Formula	Space group	Case	Method	Directionally averaged linear coefficient of thermal expansion (CTE) at 300 K [10⁻⁶/K]	Average Grüneisen parameter at 300 K	Constant-pressure heat capacity at 300 K [J/(mol K)]	Third-law entropy at 298.15 K [J/(mol K)]	experiment
ordered Ba0.5Ca0.5S	P4/mmm	-	DFT (PBEsol)	18.46	2.022	49.14	74.04	-
rock-salt lead monoselenide (PbSe)	Fm-3m	-	DFT (PBEsol)	19.49	2.198	51.04	101.44	linear thermal expansion coefficient = 20 10⁻⁶/K (clausthalite, 298 K), Grüneisen parameter = 2 (powder, 298 K, thermodynamic), heat capacity = 50.2 J/(mol K) (cubic, 298 K), standard entropy = 102.5 J/(mol K) (clausthalite, 298.15 K)
Sc4SeS3	Pm-3m	-	PET-OMAD-S (machine-learned potential)	11.05	1.627	183.52	214.32	-
BN	F-43m	-	DFT (PBEsol)	1.650	0.834	16.216	6.616	linear thermal expansion coefficient = 4.8 10⁻⁶/K (zincblende, 294 to 773 K), heat capacity = 14.9 J/(mol K) (zincblende, 300 K); BN (P63/mmc): standard entropy = 15 J/(mol K) (298.15 K, evaluated compilation)
ScTi3Ru4	Im-3m	-	PET-OMAD-S (machine-learned potential)	8.048	1.749	185.12	219.28	-
rock-salt strontium monosulfide (SrS)	Fm-3m	-	DFT (PBEsol)	13.37	1.449	48.10	67.92	linear thermal expansion coefficient = 14 10⁻⁶/K (rock salt, 298 K), heat capacity = 48.7 J/(mol K) (298 K), standard entropy = 68.2 J/(mol K) (cubic, 298 K)
zinc-blende beryllium selenide (BeSe)	-	at 4 GPa	PET-OMAD-S (machine-learned potential)	5.651	0.785	38.56	42.30	-
KCl (muriate of potash)	-	-	DFT (PBE)	41.10	1.622	51.64	85.76	linear thermal expansion coefficient = 36 10⁻⁶/K (sylvite), Grüneisen parameter = 1.44 (300 K), heat capacity = 51.71 J/(mol K) (298 K), standard entropy = 82.6 J/(mol K) (298.15 K, evaluated compilation)
zinc-blende AlAs	F-43m	-	PET-OMAD-S (machine-learned potential)	3.967	0.500	44.38	56.24	linear thermal expansion coefficient = 5.2 10⁻⁶/K (300 K), Grüneisen parameter = 0.66 (high-temperature value, thermal expansion), heat capacity = 45.8 J/(mol K) (300 K), standard entropy = 60.2 J/(mol K) (cubic, 298 K)
ordered Zn0.5Hg0.5Te	P-4m2	-	PET-OMAD-S (machine-learned potential)	6.491	0.671	48.78	95.72	-
rock-salt yttrium monosulphide (YS)	-	at 0.5 GPa	DFT (PBEsol)	10.53	1.774	46.88	59.34	-
rock-salt rubidium fluoride (RbF)	-	-	DFT (PBEsol)	33.82	1.656	50.52	80.46	linear thermal expansion coefficient = 34 10⁻⁶/K (NaCl structure, 298 K, dilatometer), Grüneisen parameter = 1.41 (298.15 K, thermodynamic), heat capacity = 50.5 J/(mol K) (B1, 298.15 K), standard entropy = 75 J/(mol K) (cubic, 298 K)